Task: estimate the DFT (r2SCAN) result for Al$_3$Ni$_5$ in Cmmm.
Answer: volume 11 A^3/atom

Task: estimate the DFT (r2SCAN) result for ZrPS in Immm.
Answer: volume 18 A^3/atom

Q: What does r²SCAN+rVV10 give for Cu$_2$NaRb$_3$P$_2$ in Pm?
A: The volume is 27 A^3/atom.

Task: estimate the DFT (r2SCAN) result for Sr3Au2Zn in Pnma.
Answer: volume 30 A^3/atom

Task: estimate the PET-MAD-S 1.6 (machine-learned potential) result for LiBaSeF in P4/nmm.
Answer: volume 22 A^3/atom

Task: estimate the DFT (r2SCAN) result for Nb$_5$B$_2$Sb in I4/mcm.
Answer: volume 15 A^3/atom

Q: What does SevenNet-l3i5 (machine-learned potential) give for LuBi$_2$O$_4$F in C2/m?
A: The volume is 15 A^3/atom.

Task: estimate the r²SCAN+rVV10 result for BiSm$_3$Rb$_4$S$_8$ in R$\bar{3}$m.
Answer: volume 28 A^3/atom

Task: estimate the DFT-LDA result for AlNiZnHf in F$\bar{4}$3m.
Answer: volume 14 A^3/atom

Task: estimate the SCAN+rVV10 result for GeSbSe$_3$ in R3m.
Answer: volume 25 A^3/atom

Q: What does DFT (r2SCAN) give for arsenic(V) oxide in Pnma?
A: The volume is 11 A^3/atom.
In experiments on As2O5 (P212121), the volume is 12.07 Å³/atom (diffraction).

Q: What does GFN1-xTB (tight binding) give for Ga$_3$AlP$_2$AsSb in Pmm2?
A: The volume is 24 A^3/atom.

Task: estimate the PET-OMat-S (machine-learned potential) result for BiMoBaO$_6$ in P312.
Answer: volume 17 A^3/atom

Q: What does DFT (r2SCAN) give for Pt$_{12}$Ge$_5$ in I4/m?
A: The volume is 16 A^3/atom.

Q: What does PET-OMat-S (machine-learned potential) give for Ru$_6$WNbSi$_4$ in I4/mmm (at 6 gigapascals)?
A: The volume is 13 A^3/atom.

Task: estimate the RPBE result for rock-salt scandium nitride in Fm$\bar{3}$m.
Answer: volume 12 A^3/atom
Measurements on it find a volume of 11.46 Å³/atom (diffraction).

Task: estimate the DFT (PBEsol) result for Zn$_2$MgS$_3$ in I$\bar{4}$m2.
Answer: volume 20 A^3/atom

Task: estimate the mBEEF result for Cu3In in Fm-3m.
Answer: volume 14 A^3/atom

Q: What does DFT (r2SCAN) give for Ta$_4$Zr$_4$C$_7$ in I4/mmm?
A: The volume is 13 A^3/atom.

Task: estimate the DFT (PBEsol) result for AlNb$_2$C MAX phase in P6$_3$/mmc.
Answer: volume 14 A^3/atom

Q: What does r²SCAN+rVV10 give for MnBaSe$_3$ in P2$_1$/m?
A: The volume is 26 A^3/atom.

Q: What does DFT (r2SCAN) give for manganese thiochromite in C2/m?
A: The volume is 17 A^3/atom.
In the lab, MnCr2S4 (Fd-3m) shows a volume of 18.45 Å³/atom (diffraction).

Q: What does r²SCAN+rVV10 give for Heusler SnNiCu$_2$?
A: The volume is 13 A^3/atom.
Measurements on it find a volume of 13.26 Å³/atom (diffraction).

Q: What does DFT (r2SCAN) give for BiZn$_4$Ag$_8$ in I4/mmm?
A: The volume is 17 A^3/atom.